DFT results

K3 O6 Sr2 U1 (space group C2/m) was studied in r2SCAN+U shifted to the HSE06 gap, where its refractive index at 589 nm (perpendicular to the ab plane) equals 1.78, its refractive index at 589 nm (along b) equals 1.83 and its refractive index at 589 nm (along a) equals 1.83. As1 Ca1 Pd3 (space group Imma) was studied in DFT (r2SCAN), where its mean Bader charge (Ca) equals 1.43 e, its mean Bader charge (Pd) equals -0.40 e and its mean Bader charge (As) equals -0.23 e. As measured, InBi (P4/nmm) has a volume of 29.88 Å³/atom (diffraction). indium bismuthide (space group F-43m) was studied in r2SCAN+D3(BJ), where its volume equals 37.8 Å³/atom. Within r2SCAN with HSE06 band edges, a Li atom occupying a Ca lattice site (Li_Ca) in dicalcium aluminate (space group Fmmm) (in the growth that favours it most) (remark: further charges may be stable) is found to have a formation energy with Fermi level at valence band top (charge 0) of 1.66 eV and a formation energy with Fermi level at valence band top (charge -1) of 2.72 eV. Ca1 Mg1 Zn11 (space group C2/m) was studied in DFT (r2SCAN), where its permittivity at 633 nm (ε1) equals -25 and its permittivity at 633 nm (ε2) equals 32. Within DFT-PBEsol, As1 Co1 Rh1 (210) (space group Pnma) is found to have a surface energy of 1.46 J/m2. Mg5Rh4Au (space group P4/mmm) was studied in DFT (r2SCAN), where its plasma frequency equals 5.58 eV, its rms Fermi velocity equals 6.90 ×10⁵ m/s, its resistivity times mean free path equals 11.3 ×10⁻¹⁶ Ω m², its lowest plasma frequency equals 5.31 eV, its highest plasma frequency equals 5.70 eV and its resistivity times mean free path along best axis equals 10.3 ×10⁻¹⁶ Ω m². When As4 Ga2 Sr3 (C2/c) is measured, the density is 4.847 g/cm³ (single crystal, 200 K, calculated from X-ray cell). Within r2SCAN+rVV10, As4 Ga2 Sr3 (space group C2/c) is found to have a density of 4.85 g/cm³, an energy above competing phases of -8 meV/atom and a cohesive energy of 3.74 eV/atom. Ni5 Pt7 (space group Cmmm) was studied in DFT (r2SCAN), where its magnetisation equals 0.50 T and its spin polarisation at Fermi level equals -54 %. Within DFT (r2SCAN), BaZnSi (space group Pmmm) is found to have an energy of formation of -0.43 eV/atom. Within r2SCAN+rVV10 with HSE06 band edges, CuAl(001) on top of InGaP2(100) [zincblende (110)] (remark: this method failed a lab check: a barrier's change between two metals on one substrate) is found to have an electron barrier of 0.81 eV and a hole barrier of 0.97 eV. Within r2SCAN+U+rVV10, Ni2 O6 Ru1 Sn1 (space group R3) (remark: the magnetic order is undecided) is found to have a net moment of 0.05 μB/atom. Co3 Ge2 Ni3 Si4 (space group Pm) (+3.38% shear strain between [100] and [010]) was studied in BEEF-vdW, where its density of states within about 0.4 eV of the Fermi level equals 0.524 states/eV per atom. Within DFT (r2SCAN), O6 Sb1 Ta1 Ti1 (space group P-1) is found to have an energy of formation of -2.72 eV/atom. Se3 Si2 (space group R-3m) (on the lattice of Ge2Se3) was studied in DFT (LDA), where its lowest optical phonon at the zone centre (negative if imaginary) equals 72.18 cm⁻¹. Within DFT (r2SCAN), a dilute Al dopant in δ-titanium nitride (remark: it replaces Ti; with a chemical potential of -2.86 eV for the replaced atom) is found to have a heat of solution from its element of -1.26 eV.